Calculated properties

Sb/AlGaN2(0001) Schottky junction / r²SCAN / interfacial energy σ: 1.28 J/m2
Bi4O7 (P-1), +2% biaxial strain in the (001) plane / MACE-MPA-0 (machine-learned potential) / volume: 16.6 Å3/atom [measured: unstrained Bi4O7 (P-1): volume = 15.47 Å³/atom (diffraction)]
CaPt2Si2 (I4/mmm) / r²SCAN / Pt 5d orbital occupancy per atom: 9.1 / EF-referenced center of mass of the occupied Pt 5d partial DOS: -4.34 eV / Si 3p orbital occupancy per atom: 3.1 / EF-referenced center of mass of the occupied Si 3p partial DOS: -4.27 eV
Ca2PdO4 (Pbam), Nd on Ca's site / r²SCAN with HSE06 band edges (remark: further charges may be stable) / number of unpaired electrons outside 4f shells in charge state +1: 0.00 / number of unpaired electrons outside 4f shells in charge state 0: 1